{"compound": "TiNb2Al", "space_group": "P42/mmc, tetragonal", "method": "r2SCAN", "average DOS within approximately ±0.2 eV of the Fermi level [states/eV per atom]": 1.269}
{"compound": "CuMn3Ag2", "space_group": "Pm, monoclinic", "method": "r2SCAN", "average DOS within approximately ±0.2 eV of the Fermi level [states/eV per atom]": 0.418, "spin polarization ratio near the Fermi energy [%]": 15.02, "maximum local spin moment [μ_B]": 4.230}
{"compound": "LaPtGe3", "space_group": "I4mm", "system": "-1.5% uniaxial strain along [001]", "method": "HSE06", "average DOS within approximately ±0.2 eV of the Fermi level [states/eV per atom]": 0.212, "strain energy per atom [meV/atom]": 1.898, "applied uniaxial stress (σ > 0 for tension) [GPa]": -2.002}
{"compound": "PdAuSb2", "space_group": "P-3m1, trigonal", "method": "r²SCAN+SOC", "average DOS within approximately ±0.2 eV of the Fermi level [states/eV per atom]": 0.389, "Fermi-surface average of v_F [10⁵ m/s]": 7.465}
{"compound": "rock-salt gallium telluride", "space_group": "Fm-3m, cubic", "system": "+0.75% biaxial strain in the (001) plane", "method": "PBEsol+SOC", "average DOS within approximately ±0.2 eV of the Fermi level [states/eV per atom]": 0.397, "Fermi-surface average of v_F [10⁵ m/s]": 11.42}
{"compound": "Mn3Ge", "space_group": "P63/mmc, hexagonal", "expt.": "ordered moment 2.5 μB (for Mn, roughly, at 100 K, by neutron diffraction, on a powder)", "method": "PBEsol", "average DOS within approximately ±0.2 eV of the Fermi level [states/eV per atom]": 1.282, "spin polarization ratio near the Fermi energy [%]": 51.60, "maximum local spin moment [μ_B]": 1.468}
{"compound": "niobium monosulfide", "space_group": "P-6m2, hexagonal", "system": "+2% biaxial strain in the (10-10) plane", "method": "HSE06", "average DOS within approximately ±0.2 eV of the Fermi level [states/eV per atom]": 0.528, "Fermi-surface average of v_F [10⁵ m/s]": 6.784, "strain energy per atom [meV/atom]": 14.27, "mean in-plane normal stress in the tension-positive convention [GPa]": 7.426}
{"compound": "Cd3ZnTe4", "space_group": "C2/m, monoclinic", "method": "r2SCAN", "average DOS within approximately ±0.2 eV of the Fermi level [states/eV per atom]": 0.155}
{"compound": "Mo2VSi2", "space_group": "P4/mbm, tetragonal", "method": "LDA (VWN)", "average DOS within approximately ±0.2 eV of the Fermi level [states/eV per atom]": 0.855}
{"compound": "NaLi2WO4", "space_group": "I-42m, tetragonal", "method": "LDA+U", "average DOS within approximately ±0.2 eV of the Fermi level [states/eV per atom]": 0.490}
{"compound": "NiCu5", "space_group": "Cmmm, orthorhombic", "method": "vdW-DF2", "average DOS within approximately ±0.2 eV of the Fermi level [states/eV per atom]": 0.387}
{"compound": "ZrAuZn4", "space_group": "P6/mmm", "method": "PBEsol", "average DOS within approximately ±0.2 eV of the Fermi level [states/eV per atom]": 0.409, "modulus of rigidity (Hill average) [GPa]": 50.73, "E_VRH [GPa]": 133.8, "elastic stiffness constant C11 [GPa]": 211.7, "elastic stiffness constant C12 [GPa]": 76.31, "elastic stiffness constant C13 [GPa]": 86.18}
{"compound": "YAuSi", "space_group": "P-6m2, hexagonal", "method": "r2SCAN", "average DOS within approximately ±0.2 eV of the Fermi level [states/eV per atom]": 0.482, "Fermi-surface average of v_F [10⁵ m/s]": 5.369}
{"compound": "WMo", "space_group": "Fd-3m", "system": "(111) surface, 3.6 Å film", "method": "PBEsol", "average DOS within approximately ±0.2 eV of the Fermi level [states/eV per atom]": 2.035}
{"compound": "Ba2LiAuAs2", "space_group": "P-6m2, hexagonal", "system": "-1% biaxial strain in the (10-10) plane", "method": "r2SCAN", "average DOS within approximately ±0.2 eV of the Fermi level [states/eV per atom]": 0.022, "strain energy per atom [meV/atom]": 1.661, "mean in-plane normal stress in the tension-positive convention [GPa]": -0.996}
{"compound": "LaZrN2", "space_group": "R-3m, rhombohedral", "method": "PBEsol", "average DOS within approximately ±0.2 eV of the Fermi level [states/eV per atom]": 0.266, "Fermi-surface average of v_F [10⁵ m/s]": 7.358, "modulus of rigidity (Hill average) [GPa]": 123.1, "E_VRH [GPa]": 304.8, "elastic stiffness constant C11 [GPa]": 334.2, "elastic stiffness constant C12 [GPa]": 88.29}
{"compound": "NbMoSe4", "space_group": "C2/m, monoclinic", "system": "two-dimensional structure, 3 layers", "method": "r²SCAN+D3(BJ)", "average DOS within approximately ±0.2 eV of the Fermi level [states/eV per atom]": 0.547}
{"compound": "ditungsten nitride", "space_group": "P63/mmc, hexagonal", "system": "+1.6% biaxial strain in the (0001) plane", "method": "MS2", "average DOS within approximately ±0.2 eV of the Fermi level [states/eV per atom]": 0.672}
{"compound": "Zr3SiO", "space_group": "Cmcm, orthorhombic", "system": "(100) surface plane, 3.5 Å film", "method": "r2SCAN", "average DOS within approximately ±0.2 eV of the Fermi level [states/eV per atom]": 0.493}
{"compound": "Ba5CaMg4", "space_group": "P4/mmm, tetragonal", "system": "(101) surface plane, 8.4 Å film", "method": "PBEsol", "remark": "doubtful", "average DOS within approximately ±0.2 eV of the Fermi level [states/eV per atom]": 1.288}
{"compound": "MoCu", "space_group": "Pmmn, orthorhombic", "method": "HSE06", "average DOS within approximately ±0.2 eV of the Fermi level [states/eV per atom]": 0.478, "Fermi-surface average of v_F [10⁵ m/s]": 5.275}
{"compound": "In4GaTe5", "space_group": "Immm, orthorhombic", "system": "(100) surface plane, 8.6 Å film", "method": "HISS", "average DOS within approximately ±0.2 eV of the Fermi level [states/eV per atom]": 0.272}
{"compound": "MnCoSi4", "space_group": "P4/mmm, tetragonal", "method": "r2SCAN", "average DOS within approximately ±0.2 eV of the Fermi level [states/eV per atom]": 0.500, "spin polarization ratio near the Fermi energy [%]": -68.54, "maximum local spin moment [μ_B]": 0.693}
{"compound": "InGaBi2", "space_group": "I-42d, tetragonal", "system": "+2.4% biaxial strain in the (001) plane", "method": "PBEsol", "average DOS within approximately ±0.2 eV of the Fermi level [states/eV per atom]": 0.095, "strain energy per atom [meV/atom]": 5.552, "mean in-plane normal stress in the tension-positive convention [GPa]": 1.111}